Computed values

Crystal; Space group; System; experiment; Theory; Remark; Result
monolayer MoSTe stacked on monolayer W0.75Mo0.25S2; -; -; -; HSE06 with r2SCAN's spin-orbit shift; -; "calculated energy gap of W0.75Mo0.25S2 2.048 eV; calculated energy gap of MoSTe 1.490 eV"
Bi2CrMnO6; P1; -; -; r2SCAN+U; -; "bulk/shear modulus ratio 1.86; P-wave velocity VP 4.89 km/s; sound velocity vT (shear mode) 2.74 km/s; average sound velocity 3.04 km/s; TD 393 K; minimum lattice thermal conductivity 1.1 W/(m·K)"
La2ScCrSe6; P21/c; -; -; DFT (r2SCAN); -; "Nv at 300 K 8.1e+18 cm^-3; spacing between the uppermost valence band and the next one of like spin 0.08 eV; magnitude of the VBM offset between spin channels 0.03 eV"
Co3OF5; P-1; -; -; r2SCAN+U; -; saturation magnetisation μ_0M_s 0.11 T
BaN2O2Si2; Pbcn; F_O, in the growth that favours it most; -; r2SCAN with HSE06 band edges; further charges may be stable; "E_f(q = +1, EF = E_VBM) -2.31 eV; E_f(q = -1, EF = E_VBM) 6.38 eV"
O14P5Y; C2/c; -; -; DFT (r2SCAN); without LO-TO splitting; highest optical phonon frequency at Γ 1401 cm^-1
PdCd; P4/mmm; -; volume 16.64 Å³/atom (diffraction); r2SCAN+D3(BJ)-ATM; -; cell volume per atom 17 Å3/atom
alpha-AlB4Lu; -; -; -; DFT (r2SCAN); -; "unscreened free-carrier plasma energy ħω_p 4.21 eV; lowest principal unscreened plasma frequency 3.22 eV; lowest plasmon energy 19.78 eV; −Re(ε)/Im(ε) at a wavelength of 633 nm 0.08; percentage of solar radiation absorbed by an opaque slab 45 %"
PoTi; P63/mmc; (10-10) slab, 9.7 Å film; -; DFT-LDA; -; surface energy σ 0.8 J/m^2
K2AgSn3S8; R3m; -; -; r2SCAN+rVV10; -; "3p-projected electron count per K site in the occupied bands 6.0; barycentre of the filled part of the K 3p band referenced to the Fermi energy -14.05 eV; 4d-projected electron count per Ag site in the occupied bands 9.6; barycentre of the filled part of the Ag 4d band referenced to the Fermi energy -3.97 eV; 5s-projected electron count per Sn site in the occupied bands 1.2; barycentre of the filled part of the Sn 5s band referenced to the Fermi energy -8.53 eV"
cubic CsLiMoO4; -; -; electronic permittivity 2.468 (cubic, point group -43m, single crystal, prism coupling with Sellmeier fit); DFT (r2SCAN); has imaginary modes; "ε∞ 2.46; refractive index (RI) 1.57; n_max − n_min 0.000; sub-gap reflectivity R 0.049; electronic polarizability αe 11.7 Å³ per formula unit; largest ωLO among the polar modes 940 cm^-1"
antifluorite Cl6K2Pt; Fm-3m; Vac_Pt, in equilibrium with the phases into which the crystal would decompose; -; r2SCAN+rVV10 with HSE06 band edges; -; "E_f(q = +2, EF = E_VBM) 2.74 eV; E_f(q = +1, EF = E_VBM) 3.87 eV; E_f(q = 0, EF = E_VBM) 5.22 eV; E_f(q = -1, EF = E_VBM) 7.30 eV; E_f(q = -2, EF = E_VBM) 9.92 eV; E_f(q = -3, EF = E_VBM) 13.60 eV"
double perovskite La2MgO6Pt; -; temperature: 900, carriers: electrons, doping: 19; -; DFT (r2SCAN); -; longitudinal modulus M passed to AMSET 253 GPa
MgO7Pb2Si2; P-421m; -; -; DFT (r2SCAN); -; electron band mass 0.39 m_e
Pnma Ir2Si(010) on P3221 SiO2(10-10); -; -; -; r2SCAN+rVV10; -; shortest film–substrate distance 1.69 angstrom
Cu3AlS4; I-42m; +1.5% uniaxial strain along [001]; -; DFT (r2SCAN); -; average lateral strain -0.624 %
Ca2CuO3; Immm; +2% biaxial strain in the (100) plane, other dimensions held; -; DFT (r2SCAN); -; "density of electronic states g(E) within roughly 0.2 eV on either side of the Fermi level 0.119 states/eV per atom; strain energy Es 11.65 meV/atom; mean in-plane stress σ∥ (positive = tensile) 7.158 GPa"
GaAl2N3; Cm; N on Al's site, site 2a at 0.67 0 0.33; -; r2SCAN with HSE06 band edges; further charges may be stable; "(-1/-2) level relative to the valence band maximum 3.91 eV; (-1/-2) level's depth below the conduction band minimum 0.78 eV"
epsilon-Cu3Sn; Pmmn; -; Cu3Sn (phase not stated): resistivity 8.9 μΩ cm; DFT (r2SCAN); -; bulk resistivity at room temperature 6 uOhm cm
CO2; P42/mnm; -; CO2 (Pa-3): volume 14.82 Å³/atom (150 K, diffraction); r2SCAN+D3(BJ); doubtful: two programs disagree under rVV10; cell volume per atom 14 Å3/atom
Ca2K3O6Pu; C2/m; -; -; r2SCAN+U; -; "2p-projected electron count per O site in the occupied bands 5.1; occupied O 2p band centre relative to the VBM -1.79 eV"
C10H6Br2AgI4N2; P-1; -; -; r2SCAN+D3(BJ); -; longest Br–neighbour distance in the first coordination sphere 2.615 angstrom
Na3GdAt6; C2; -; -; r2SCAN+rVV10; -; saturation magnetisation μ_0M_s 0.20 T
Ag5AuZn4; C2/m; -; -; DFT (r2SCAN); -; "absorption cross section per unit volume of a small sphere in water from 400 to 700 nm 14 μm²/μm³; absorption cross section per unit volume of a small sphere in water from 700 to 1350 nm 2.4 μm²/μm³"
Mg2SSe2Zn; Cmc21; -; -; DFT (r2SCAN); -; "maximum longitudinal piezoelectric stress coefficient 0.46 C m⁻²; longitudinal d_max 8.3 pC/N; max. shear d coefficient 10.8 pC/N; hydrostatic charge coefficient dh (absolute value) 0.6 pC/N; maximum longitudinal g coefficient 112 mV m/N; maximum thickness-mode electromechanical coupling coefficient k_t² 3.2 %"
As2CoTa6; P-62m; -; -; DFT (r2SCAN); -; "zz component of the Co electric-field-gradient tensor in its principal axis system -4.31 ×10²¹ V/m²; Co-site field-gradient asymmetry parameter 0.00; Co quadrupolar coupling magnitude 43.8 MHz; highest Co NQR frequency 9.38 MHz; zz component of the As electric-field-gradient tensor in its principal axis system 0.16 ×10²¹ V/m²; As-site field-gradient asymmetry parameter 0.00"
AgLa2RuZn; P21/m; -; -; DFT (r2SCAN); -; "ε2 at 3 eV excluding the intraband (Drude) term 13; ε2 at 5 eV excluding the intraband (Drude) term 5.9"
Hg3Mg2Se3Te2; R3m; +3% biaxial strain in the (0001) plane; -; DFT (r2SCAN); -; "strain energy Es 12.91 meV/atom; mean in-plane stress σ∥ (positive = tensile) 2.184 GPa"
AlIr2V; P4/mmm; 193Ir Mössbauer spectrum; -; DFT (r2SCAN); -; chemical isomer shift of Ir relative to iridium metal 0.62 mm/s
InP; -; S_P–N_P center; -; DFT (r2SCAN); -; complex binding energy ((N_P–S_P) (q = +1) from N_P (q = 0) + S_P (q = +1), positive means attraction) 0.02 eV
C7Y4; P21/c; -; -; DFT (r2SCAN); -; "elastic tensor component C11 208 GPa; elastic tensor component C12 76.7 GPa; elastic tensor component C13 58.5 GPa; elastic tensor component C22 269 GPa; elastic tensor component C23 68.6 GPa; elastic tensor component C33 213 GPa"
Cu2NiIn; P4/mmm; -; -; DFT (PBEsol); -; E_form 0.0 eV/atom